Within r²SCAN+rVV10, AgAl2AsTe2 [I-4m2] is found to have a cell volume per atom of 27.6 Å^3/atom.

Within DFT (r2SCAN), trigonal Na2Si(O2)3 [P321, trigonal] is found to have a cell volume per atom of 11.8 Å^3/atom.

Within MACE-MPA-0+D3(BJ) (machine-learned potential), tetragonal ordered Mg0.5Zn0.5Te [P-4m2, tetragonal] (-4.5% biaxial strain in the (001) plane) is found to have a cell volume per atom of 29.8 Å^3/atom.

rhombohedral GePOBr7 [R3, rhombohedral] was studied in r²SCAN+D4, where its cell volume per atom equals 34.3 Å^3/atom.

K2LuScS4 [P2/c] was studied in hybrid DFT (HSE06), where its cell volume per atom equals 24.0 Å^3/atom.

Within DFT (r2SCAN), tetragonal TiReTc [P4/mmm, tetragonal] is found to have a cell volume per atom of 14.8 Å^3/atom.

Within r²SCAN+rVV10, tetragonal K2ZnSb4 [I-42d, tetragonal] is found to have a cell volume per atom of 33.2 Å^3/atom.

hexagonal Mo2AlN [P63/mmc, hexagonal] was studied in DFT-PBEsol, where its cell volume per atom equals 12.6 Å^3/atom.

c-boron nitride (at 4 GPa) was studied in DFT (r2SCAN), where its cell volume per atom equals 5.8 Å^3/atom. Experimentally, BN (F-43m) at ambient pressure has a volume of 5.91 Å³/atom (diffraction).

orthorhombic niobium oxide dibromide (NbOBr2) [Imm2, orthorhombic] was studied in r²SCAN+D4, where its cell volume per atom equals 24.7 Å^3/atom.

Within PET-OMat-S (machine-learned potential), D022 NbAl3 [I4/mmm] is found to have a cell volume per atom of 16.0 Å^3/atom.

Within DFT (r2SCAN), tetragonal LaPaPd2Si6 [P4mm, tetragonal] is found to have a cell volume per atom of 17.8 Å^3/atom.

Within DFT-PBE, orthorhombic SnHfSi2S8 [Pmmm, orthorhombic] is found to have a cell volume per atom of 20.9 Å^3/atom.

Within DFT (r2SCAN), LiTlSb [F-43m] is found to have a cell volume per atom of 24.6 Å^3/atom.

Within DFT-PBE, cubic Laves phase LaPt2 is found to have a cell volume per atom of 20.3 Å^3/atom. In experiments on it, the volume is 19.43 Å³/atom (diffraction).

Within DFT-PBE, tetragonal ordered GeTe0.5S0.5 [P4/mmm, tetragonal] is found to have a cell volume per atom of 23.8 Å^3/atom.